Reported measurements

compound	volume of the conventional unit cell (measured)
Ni3Al (L1_2, Pm-3m, 4 atoms per cell, 298 K)	46.23 Å³, or 11.56 Å³ per atom
Eu3Ga5 (Amm2, 32 atoms per cell, diffraction)	773.2 Å³, or 24.16 Å³ per atom
KBr (NaCl type, Fm-3m, Z = 4, 298 K)	287.5 Å³, or 35.94 Å³ per atom
LiOH (P4/nmm, Z = 2)	54.89 Å³, or 9.15 Å³ per atom
Ba3InAs3 (Pnma, Z = 4, diffraction)	920.1 Å³, or 32.86 Å³ per atom
CaFe2As2 (tetragonal ThCr2Si2-type, I4/mmm, Z = 2, powder X-ray diffraction)	176.9 Å³, or 17.69 Å³ per atom
YbPtBi (half-Heusler, F-43m, Z = 4, single crystal)	286.3 Å³, or 23.86 Å³ per atom
C5H7O6N5 (P-1, Z = 2, 294 K, diffraction)	432.7 Å³, or 9.41 Å³ per atom
Fe2CoGe (F-43m, Z = 4, polycrystal, 295 K, X-ray diffraction)	191.1 Å³, or 11.94 Å³ per atom
Na3Mn4Te2O12 (Pnma, Z = 4, 295 K, diffraction)	947.5 Å³, or 11.28 Å³ per atom
MgSiO3 (R-3, hexagonal axes, Z = 6, single crystal, single-crystal X-ray diffraction)	262.6 Å³, or 8.75 Å³ per atom
AgI (β (wurtzite), P63mc, 4 atoms per cell, 296 K, neutron diffraction)	137.7 Å³, or 34.44 Å³ per atom
Ta4SiTe4 (Pbam, 36 atoms per cell, diffraction)	924 Å³, or 25.67 Å³ per atom
TiCr2 (MgCu2 type, Fd-3m, Z = 8)	332.2 Å³, or 13.84 Å³ per atom
TlSr2CaCu2O7 (tetragonal, P4/mmm, Z = 1)	173.5 Å³, or 13.35 Å³ per atom
Mg (hcp, P63/mmc, 2 atoms per cell, 293 K)	46.5 Å³, or 23.25 Å³ per atom
NaPt2 (Fd-3m, 24 atoms per cell, diffraction)	418.8 Å³, or 17.45 Å³ per atom
Mg(NO3)2 (cubic, Pa-3, 36 atoms per cell)	418 Å³, or 11.61 Å³ per atom
Ga2Cu (P4/mmm, Z = 1, diffraction)	46.76 Å³, or 15.59 Å³ per atom
H4C6Br2O (P21/c, 52 atoms per cell, 150 K, diffraction)	700.5 Å³, or 13.47 Å³ per atom
La3Nb2N6 (I4/mmm, Z = 2, 155 K, diffraction)	333.8 Å³, or 15.17 Å³ per atom
K2V3P4O17 (Pna21, Z = 4, diffraction)	1441 Å³, or 13.85 Å³ per atom
LaCd (P4/mmm, Z = 1, diffraction)	58.92 Å³, or 29.46 Å³ per atom
ZrSiO4 (I41/amd, 24 atoms per cell, powder XRD)	260.7 Å³, or 10.86 Å³ per atom
Pd2Mo3N (P4132, Z = 4, powder, X-ray diffraction)	316.9 Å³, or 13.20 Å³ per atom
HoClO (P4/nmm, 6 atoms per cell, powder X-ray diffraction)	99.53 Å³, or 16.59 Å³ per atom
Cu (fcc, Fm-3m, 4 atoms per cell, 293 K)	46.97 Å³, or 11.74 Å³ per atom
LaCrSb3 (orthorhombic Pbcm, Pbcm, 20 atoms per cell)	500.7 Å³, or 25.04 Å³ per atom
Sc3As2 (Pnma, Z = 4, cell quoted from ICSD 611359)	406.5 Å³, or 20.32 Å³ per atom
W5Ge3 (Cr5B3 type, I4/mcm, Z = 4, synthesised at high pressure)	457.8 Å³, or 14.31 Å³ per atom
C12H7Cl3 (P-1, Z = 2, 90 K, diffraction)	530.6 Å³, or 12.06 Å³ per atom
Ba4Eu4Zn3PtO15 (P63mc, Z = 2, diffraction)	797.2 Å³, or 14.76 Å³ per atom